Computed values

formula  symmetry  system  lab value  method  remark  result
AgBaSTe$_{2}$Y  No. 63  at T = 300 K  -  r²SCAN+rVV10  -  intragrain lattice thermal conductivity along a for a grain size of 100 nm 1.8 W/(m·K); lattice thermal conductivity along the b axis within a single 100 nm grain 0.96 W/(m·K); lattice thermal conductivity κ$_{L}$ of an individual 100 nm crystallite along the c axis 1.4 W/(m·K)
BiGa$_{3}$La$_{2}$Pt$_{4}$  No. 115  -  -  r²SCAN  -  ρλ along the worst axis 56.7 ×10⁻¹⁶ Ω m²
BrCl$_{5}$Cs$_{2}$Ge  No. 107  -  -  PET-OMat-S (machine-learned potential)  -  stiffness matrix element C44 5.32 GPa; Poisson's ratio from the Hill-averaged bulk and shear moduli 0.269; isotropic aggregate V$_{P}$ 2.119 km s⁻¹; speed of sound (shear waves, polycrystal) 1.191 km s⁻¹; θ$_{D}$^el 121.8 K
AlIn$_{3}$Y$_{4}$  No. 123  -  -  r²SCAN  -  mean Y Bader volume 18.4 Å³; mean In Bader volume 33.8 Å³; mean Al Bader volume 30.5 Å³
Pu$_{2}$SbTe  No. 123  -  -  r²SCAN+rVV10  -  unsigned on-site spin magnetic moment (Sb, w/ SOC) 0.14 μB; total spin magnetization with SOC 10.63 μB per formula unit
EuGe$_{3}$Ir  No. 107  -  -  GGA-PBE  -  stiffness matrix element C33 156 GPa; stiffness matrix element C44 36.9 GPa; stiffness matrix element C66 40.4 GPa
NbO$_{8}$TaY$_{2}$  No. 5  -  -  HSE06  -  harmonic mean of the directional hole effective masses 1.715 m_e
B$_{2}$F$_{10}$HPr(10-1) slab  No. 11  outermost layer F (out of 4 F), subsurface F (out of F$_{2}$B), H, FB (out of F$_{2}$B), 3 F (out of 4 F) and FB, from the bulk band edges  -  r²SCAN  4f levels left out  VBM depth below vacuum 11.04 eV
Al$_{2}$GaInO$_{6}$  No. 15  -  -  G0W0 with the Bethe-Salpeter equation (from r²SCAN)  -  theoretical optical energy gap from BSE on top of G0W0 4.18 eV; G0W0-BSE energy of the first direct exciton 4.18 eV; theoretical electron–hole binding energy counted in the optical gap E$_{opt}$ 0.36 eV
HfZr2C2  C2/m  -  -  r²SCAN with the coupling to phonons  -  electronic heat capacity coefficient γ$_{el}$ (r2SCAN functional) 5.61 mJ/(mol K²)
Al$_{4}$InP$_{3}$Se$_{3}$  No. 25  -  -  GGA-PBEsol  -  theoretical smallest valence-to-conduction band gap at the same k-point 1.187 eV
CdMnNi$_{6}$  No. 123  -  -  SevenNet-l3i5 (machine-learned potential)  -  stiffness matrix element C44 92.67 GPa; Poisson's ratio from the Hill-averaged bulk and shear moduli 0.338; isotropic aggregate V$_{P}$ 4.969 km s⁻¹; speed of sound (shear waves, polycrystal) 2.456 km s⁻¹; θ$_{D}$^el 359.5 K
Ag$_{2}$Cl$_{6}$IrK  No. 148  -  -  r²SCAN+rVV10  -  conduction-band density-of-states effective mass 14 m_e; N$_{C}$ (300 K) 1.3e+21 cm⁻³; energy offset of the second conduction band from the first 0.01 eV; hole mass 3.1 m_e; hole DOS effective mass 7.0 m_e; N$_{V}$ (300 K) 4.7e+20 cm⁻³
Fe$_{2}$MnSi$_{3}$  No. 65  -  -  HSE12s  -  electronic DOS in a window of about ±0.2 eV centered on the Fermi energy 0.352 states/eV per atom; spin polarization around the Fermi energy 16.80 %; largest atomic spin magnetic moment 3.240 μB
MnP-type NiSi  Pnma  -  a = 5.182, b = 3.334, c = 5.619 Å (powder X-ray diffraction, on the paper's own axes), density = 5.93 g/cm³  r²SCAN  -  lattice parameter a 5.136 Å; b-axis lattice constant 3.323 Å; unit cell dimension c 5.579 Å; density 6.054 g/cm³; nearest-neighbor distance averaged over all atoms 2.264 Å
Sc2CHF  P3m1  -  -  HSE06  -  theoretical min. direct gap 2.31 eV; theoretical SOC-corrected band gap 1.94 eV
B$_{6}$TaZr$_{2}$  No. 191  -  -  SevenNet-0 (machine-learned potential)  -  lowest optical-branch frequency at the BZ center (negative for an imaginary mode) 124.4 cm^-1
Na$_{2}$O$_{12}$P$_{4}$Sr  No. 125  at T = 300 K  -  r²SCAN  -  intragrain lattice thermal conductivity along a for a grain size of 100 nm 1.7 W/(m·K); lattice thermal conductivity along the b axis within a single 100 nm grain 1.7 W/(m·K); lattice thermal conductivity κ$_{L}$ of an individual 100 nm crystallite along the c axis 1.8 W/(m·K)
O$_{6}$Si$_{2}$Zr  No. 15  -  -  r²SCAN  -  density 3.50 g/cm³; decomposition energy (negative if stable) 58 meV per atom; atomisation energy per atom 6.79 eV per atom
Mg2Si  Fm-3m  +1% biaxial strain in the (111) plane  unstrained Mg2Si (Fm-3m): volume = 21.34 Å³/atom (diffraction)  AM05  -  volume per atom 21.5 Å3/atom
monoclinic barium magnesium disilicate  -  aluminum substituting for silicon ($\mathrm{Al_{Si}}$)  -  r²SCAN with HSE06 band edges  further charges may be stable  no-phonon line energy for electron trapping by the defect in charge state 0 4.39 eV; Franck–Condon shift for electron capture at charge 0 1.25 eV; average phonon energy for electron capture in charge state 0 57 meV; lower bound to the Huang-Rhys S factor for electron capture at a centre in charge state 0 21.9; classical electron capture barrier for charge state 0 1.96 eV; PL band maximum ħω_max for radiative capture of a CBM electron in charge state 0 3.14 eV
C$_{2}$Cr$_{2}$La  No. 139  -  -  r²SCAN  -  mean La Bader volume 20.3 Å³; mean Cr Bader volume 9.4 Å³; mean C Bader volume 13.5 Å³
HfCr6Ga6  Imm2  -  -  r²SCAN  -  mean Hf Bader volume 16.0 Å³; mean Cr Bader volume 12.8 Å³; mean Ga Bader volume 18.1 Å³
BeS  P-3m1  -2% biaxial strain in the (0001) plane  -  SevenNet-0+D3(BJ) (machine-learned potential)  -  lowest optical-branch frequency at the BZ center (negative for an imaginary mode) 166.9 cm^-1
Co$_{2}$Ta$_{3}$W  No. 42  -  -  HSE06  -  lowest optical-branch frequency at the BZ center (negative for an imaginary mode) 83.40 cm^-1
AgInGeS4  I-4  -  -  HSE06  -  theoretical min. direct gap 2.82 eV; theoretical SOC-corrected band gap 2.76 eV
Si3Ge2Sn  Cm  (010) surface, 6.0 Å film, hydrogen-capped  -  sX-LDA  -  VBM depth below vacuum 5.00 eV
Ni6Ga4AlSn  I4/mmm  -  -  r²SCAN  -  lowest optical-branch frequency at the BZ center (negative for an imaginary mode) 61.09 cm^-1
GeO$_{5}$PaTl  No. 15  -  -  HSE06  -  theoretical min. direct gap 4.14 eV; theoretical SOC-corrected band gap 4.01 eV; theoretical E$_{g}$^dir (with SOC) 4.01 eV
AlLiO$_{4}$Ti  No. 74  -  -  r²SCAN+U+rVV10  -  shear modulus G 93 GPa; elastic modulus 234 GPa
Hf$_{2}$N$_{3}$Zr$_{2}$(001) slab  No. 12  -  -  r²SCAN  -  surface energy per unit area 2.04 J m-2
Pt$_{3}$Y$_{4}$  No. 148  -  -  r²SCAN  -  energy width ΔE of the hyperbolic window 0.00 eV; interband ε$_{2}$ averaged over 800–2500 nm 44